BaMg2Si2O7 (space group Pnma); r2SCAN; total magnetic moment per atom 0.00 μB per atom
Fe2 O6 Sr1 (space group P-31m); mBJ (remark: not the ground state); total magnetic moment per atom 0.67 μB per atom
Ca2 Co17 (space group R-3m); r2SCAN; total magnetic moment per atom 1.59 μB per atom
Cr1 Re2 Se4 (space group P1); r2SCAN; total magnetic moment per atom 0.00 μB per atom
ZrTaSi3S (space group Cmcm); r2SCAN; total magnetic moment per atom 0.00 μB per atom
Bi1 Mn1 O5 P1 (space group P2_1/c); r2SCAN+U; total magnetic moment per atom 0.00 μB per atom
beryllium monoxide (space group P6_3/mmc); r2SCAN; total magnetic moment per atom 0.00 μB per atom
Ni1 Pt1 Zn1 Zr1 (space group F-43m); r2SCAN; total magnetic moment per atom 0.00 μB per atom
B2 Cr1 Mo1 Nb3 Si1 (space group Fmm2); r2SCAN; total magnetic moment per atom 0.00 μB per atom
Ba1 F8 K2 Pu1 (space group I-4m2); r2SCAN; total magnetic moment per atom 0.33 μB per atom
Cl6 Fe1 Hf1 (space group P-31c); HSE06+D3; total magnetic moment per atom 0.00 μB per atom
vaterite lutetium orthoborate (space group C2/c); HSE06; total magnetic moment per atom 0.00 μB per atom
Mg4MnS5 (space group C2/m); r2SCAN; total magnetic moment per atom 0.00 μB per atom
Ce2 S5 U1 (space group Pnma); r2SCAN; total magnetic moment per atom 0.50 μB per atom
Na1 S2 Yb1 (space group R-3m); RPBE (remark: in its own antiferromagnetic order); total magnetic moment per atom 0.00 μB per atom [observed: saturation moment per atom 0.4 μB (in a saturating field, in the basal plane, high-field magnetization)]
CrBiO3 (space group Pm-3m), on the lattice of TiBiO3; LDA; total magnetic moment per atom 0.58 μB per atom [observed: unstrained CrBiO3 (C2/c): saturation moment per atom 0.01 μB (in a saturating field, approximate weak net moment of antiferromagnet, below 120 K)]
BiScO4 (space group P2/c); PBEsol; total magnetic moment per atom 0.00 μB per atom
Cs1 F6 K2 Pu1 (space group R3); r2SCAN; total magnetic moment per atom 0.50 μB per atom
Ge1 Mo1 O4 (space group I4_1md); SCAN+rVV10; total magnetic moment per atom 0.33 μB per atom
Cu6 La5 (space group Cmmm); r2SCAN; total magnetic moment per atom 0.09 μB per atom
As6 Cs2 Si3 Sn1 (space group C2/c); r2SCAN; total magnetic moment per atom 0.00 μB per atom
Cr1 Ga1 S3 (space group C2/c); r2SCAN; total magnetic moment per atom 0.00 μB per atom
C2 Er2 La1 N1 (space group P-3m1); HSE06; total magnetic moment per atom 1.33 μB per atom
Ca1 Mg3 O4 (space group Cmmm); r2SCAN; total magnetic moment per atom 0.00 μB per atom
Ca3ZnSi2 (space group P21/m); r2SCAN; total magnetic moment per atom 0.00 μB per atom
jamesonite Pb4FeSb6S14; BLYP (remark: it relaxed far from the starting structure; in its own antiferromagnetic order); total magnetic moment per atom 0.00 μB per atom
Hf2 Nb1 Sb2 (space group P4/nmm); r2SCAN; total magnetic moment per atom 0.00 μB per atom
B1 Ni1 Ta1 (space group Cmcm); r2SCAN+rVV10; total magnetic moment per atom 0.00 μB per atom
ferroelectric barium aluminum oxide; r2SCAN+rVV10; total magnetic moment per atom 0.00 μB per atom
Nb6 Ti2 Zr1 (space group C2/m); r2SCAN; total magnetic moment per atom 0.00 μB per atom
MgGa2GeN4 (space group I-42m); r2SCAN; total magnetic moment per atom 0.00 μB per atom
La1 O6 Ru1 Sr1 Zn1 (space group Pc); r2SCAN; total magnetic moment per atom 0.00 μB per atom